Q: What does QSGW give for Hg2Cd2TeSe3 [C2]?
A: The computed energy gap is 1.0 eV.

Task: estimate the GGA-PBEsol result for LaRu2B2 [#70].
Answer: computed energy gap 0.0 eV

Task: estimate the HSE result for a VMo4Ir5(110) slab [#123] (3.9 Å slab).
Answer: computed energy gap 0.0 eV

Q: What does HSE give for Cs3KTe4 [Immm]?
A: The computed energy gap is 1.2 eV.

Q: What does r²SCAN give for Pd2Pt [#164]?
A: The computed energy gap is 0.0 eV.

Task: estimate the HSE result for AgNbMoS4 [#63].
Answer: computed energy gap 0.8 eV

Task: estimate the HSE result for Bi2TiO5 [Cmc21].
Answer: computed energy gap 3.9 eV

Q: What does DFT-LDA give for La4Ag3Cu [P4/mmm]?
A: The computed energy gap is 0.0 eV.

Q: What does r²SCAN give for AgAsSe [#62]?
A: The computed energy gap is 0.0 eV.

Q: What does HSE give for RbNa2VCl6 [#146]?
A: The computed energy gap is 3.0 eV.

Q: What does revTPSS give for Ba3Zr2S7 [#136]?
A: The computed energy gap is 0.8 eV.
In the lab, it shows a band gap of 1.28 eV (single crystal, 295 K, photoluminescence peak).

Q: What does HSE give for LiBa4Pa3S12 [#229]?
A: The computed energy gap is 2.7 eV.

Task: estimate the DFT-LDA result for C6N4 [#14] ((010)-plane biaxial strain: +1.6%, cell clamped out of plane).
Answer: computed energy gap 2.1 eV

Q: What does HSE give for NiTi4S8 [#166]?
A: The computed energy gap is 0.0 eV.

Task: estimate the BEEF-vdW result for SeO2 [#136] (remark: doubtful: so small a gap may close between the k-points).
Answer: computed energy gap 0.0 eV

Q: What does HSE give for C16H28MnN10O10 [#2]?
A: The computed energy gap is 4.3 eV.

Task: estimate the HSE result for V3TaRu2 [#123].
Answer: computed energy gap 0.0 eV

Q: What does r²SCAN give for AgMg2InSe4 [Cm]?
A: The computed energy gap is 0.6 eV.

Q: What does r²SCAN give for TiNbC [#156] (superlattice with a 3 + 3 repeat)?
A: The computed energy gap is 0.0 eV.

Task: estimate the HSE result for Cs2Ce2TiS6 [#12].
Answer: computed energy gap 2.1 eV

Task: estimate the r²SCAN result for CrCoSi [#62].
Answer: computed energy gap 0.4 eV

Task: estimate the HSE result for GdYBiO2 [I4mm].
Answer: computed energy gap 0.0 eV

Q: What does r²SCAN+SOC give for Mn2Pd3Au3 [#47]?
A: The computed energy gap is 0.0 eV.

Q: What does r²SCAN+U give for VO2 [#62]?
A: The computed energy gap is 0.8 eV.
As measured, VO2 (phase not stated) has a band gap of 0.67 eV (semiconducting state, below transition).

Task: estimate the r²SCAN result for Sc4PtCu2Ga [#166].
Answer: computed energy gap 0.0 eV

Q: What does HSE give for CeCr2IO8 [#65]?
A: The computed energy gap is 0.0 eV.

Q: What does r²SCANh give for BaTa2O6 [P-31m]?
A: The computed energy gap is 5.8 eV.
As measured, BaTa2O6 (orthorhombic) has a band gap of 4.1 eV.

Q: What does HSE06+D3 give for Rb2S [#62]?
A: The computed energy gap is 3.3 eV.

Task: estimate the HSE result for Al2O3 [#160].
Answer: computed energy gap 6.0 eV
Experiment gives Al2O3 (phase not stated) a band gap of 8.7 eV.

Task: estimate the HSE result for WMo2Te4Se2 [#187].
Answer: computed energy gap 0.9 eV

Task: estimate the GGA-PBEsol result for WRhNi4 [#216].
Answer: computed energy gap 0.0 eV

Q: What does HSE give for BiGa2OF7 [Imm2]?
A: The computed energy gap is 6.0 eV.